First-principles data

| compound | space group | system | measured | theory | result |
|---|---|---|---|---|---|
| Ga3 In1 O6 | P-1 | - | - | r²SCAN | elastic constant C24 16.1 GPa; elastic constant C25 0.0 GPa; elastic constant C26 2.1 GPa; elastic constant C34 -1.0 GPa; elastic constant C35 -1.6 GPa; elastic constant C36 1.7 GPa |
| Ce1 Cu2 Si2 | I4/mmm | - | ordered moment = 0.1 μB (for Ce, roughly, at a low temperature, by neutron diffraction, in crystals that order, where others only superconduct) | B3LYP | Ce spin moment 0.98 Bohr magnetons |
| O3 Ti1 V1 | R3c | - | - | r2SCAN+U | mean atomic volume 10.4 Å³ per atom |
| Ca2 O5 Y2 | Cmce | temperature: 300 | - | Boltzmann equation in the hybrid HSE06 | direction-averaged lattice thermal conductivity κ_lat at 300 K from the HSE06 phonon BTE 3.05 W/mK; lattice contribution to the thermal conductivity at 300 K, minimized over direction (Boltzmann equation, HSE06 hybrid functional) 2.67 W/mK; highest-to-lowest directional ratio of lattice thermal conductivity κ_l at 300 K obtained by solving the BTE with HSE06 1.22; average phonon broadening relative to mode frequency at 300 K from the BTE with the HSE06 hybrid functional 4.02 %; wave-like tunneling fraction of κ_L at 300 K from the Boltzmann transport equation with HSE06 23.95 % |
| orthorhombic GeS2 | Fdd2 | - | - | r2SCAN+SOC | valence-band spin-splitting energy 0.00 meV; SOC-induced conduction-band spin splitting 8 meV |
| Au1 Cu1 Sb4 | P21/c | - | - | r²SCAN | electric field gradient (EFG) V_zz at copper nuclei -0.84 ×10²¹ V/m²; copper electric field gradient (EFG) asymmetry parameter 0.21; magnitude of e²qQ/h at the Cu site 4.48 MHz; highest NQR transition frequency for Cu 2.25 MHz |
| Ag1 F7 Y2 | R-3m | electron carriers | - | HSE06+SOC | maximum power factor per unit relaxation time (PF/τ) at 300 K 4.3 ×10¹⁰ W/(m K² s); maximum power factor per unit relaxation time (PF/τ) at 600 K 10 ×10¹⁰ W/(m K² s); maximum power factor per unit relaxation time (PF/τ) at 900 K 16 ×10¹⁰ W/(m K² s) |
| Li2Sr2UTe5 | C2/m | - | - | r2SCAN+rVV10 | highest spin moment in any atom-centred sphere 2.21 Bohr magnetons |
| Au3 Cu1 Ti1 | Cm | - | - | r²SCAN | crystal density 14.68 g cm⁻³; energy relative to the most stable decomposition products 44 meV atom⁻¹; energy of cohesion 4.04 eV per atom; electronic density of states at the Fermi level N(E_F) 0.41 per eV per atom |
| Y3Ni4Cu2 | C2/m | - | - | r²SCAN | interband ε_2 at 3 eV 12; interband ε_2 at 5 eV 5.8 |
| In2 Si4 Sr3 | C2/m | - | - | r²SCAN | Si–Si nearest-neighbor distance 2.51 angstrom; minimum indium–silicon bond distance d_min 2.63 angstrom; minimum strontium–silicon bond distance d_min 3.06 angstrom |
| Fe1 Hf1 Sb1 | F-43m | - | - | r²SCAN | real part of the relative permittivity at 633 nm 17; ε_2 at 633 nm 13 |